r²SCAN run on huntite-type Al3B4DyO12 finished: bulk modulus B = 207 GPa
r2SCAN+rVV10 run on AuBiSb (C2) finished: computed band-gap energy (incl. SOC) = 0.00 eV
HSE run on CsO2Sm (P6_3/mmc), electrons as charge carriers finished: maximum power factor per unit relaxation time (PF/τ) at room temperature = 11 ×10¹⁰ W/(m K² s), maximum power factor per unit relaxation time (PF/τ) at 600 K = 32 ×10¹⁰ W/(m K² s), maximum power factor per unit relaxation time (PF/τ) at 900 K = 57 ×10¹⁰ W/(m K² s)
r2SCAN+rVV10 shifted to the HSE06 gap run on C12H14N4O4Zn (C2/c) finished: refractive index n at 19° from [100] (λ = 589 nm) = 1.56, refractive index along the b axis at 589 nm = 1.66, refractive index (589 nm, 22° from c) = 1.73
r²SCAN run on ordered Zr0.25Ti0.75Ir (P4/mmm) finished: modulus of rigidity (G) = 91.7 GPa, elastic modulus = 242 GPa, lateral contraction ratio ν = 0.32, density = 13.3 g/cc, bulk modulus −V(∂P/∂V) = 226 GPa, universal elastic anisotropy (AU) = 0.17
HSE run on Cl2Fe2O5Sr3 (I4/mmm) finished: computed direct band gap = 3.69 eV [experiment: optical gap 2.2 eV (from a Tauc plot that assumes a direct gap, at room temperature, by spectroscopic ellipsometry, on a single crystal)]
r2SCAN+SOC run on Bi2Ca2Se5 (P-3m1) (remark: The undoped crystal's own electrons and holes change the coefficient by 10 μV/K or more up to 10¹⁸ per cm³ at 600 K and up to 10¹⁹ at 900 K, and the second set's often at heavier doping and lower temperature too. Those values, of which some even have their sign reversed, hang on the gap, and on giving electrons and holes the same relaxation time. r2SCAN usually makes a gap too narrow. HSE06 gives these bands a gap of 0.72 eV) finished: S_undoped(300 K) = -279 uV/K, S_undoped(600 K) = -150 uV/K, S_undoped(900 K) = -125 uV/K
r2SCAN+rVV10 run on In2LaSb4Sr2 (C2/m) finished: electron occupation of the 5s subshell per antimony atom = 1.6, DOS-weighted average of E − EF over occupied Sb 5s states = -9.59 eV, electron occupation of the 5p subshell per antimony atom = 3.9, DOS-weighted average of E − EF over occupied Sb 5p states = -2.86 eV